Calculated properties

r2SCAN with the coupling to phonons predicts that C49 titanium disilicide (space group #63) has a γ (r2SCAN, with SOC correction if any) of 2.16 mJ/(mol K²). Experiment gives TiSi2 (Fddd) a Sommerfeld coefficient of 3.36 mJ/(mol K²) (from 1.6 to 22 K, from the heat capacity, on a single crystal).